Calculated properties

Crystal, Symmetry, experiment, Theory, Volume [Å³ per atom]
lead metagermanate, "Pmmn, No. 59", "PbGeO3 (R-3): volume 17.08 Å³/atom (293 K, diffraction)", LDA, 13.0
SrCa2Po3, "Immm, No. 71", -, r2SCAN+rVV10, 36.1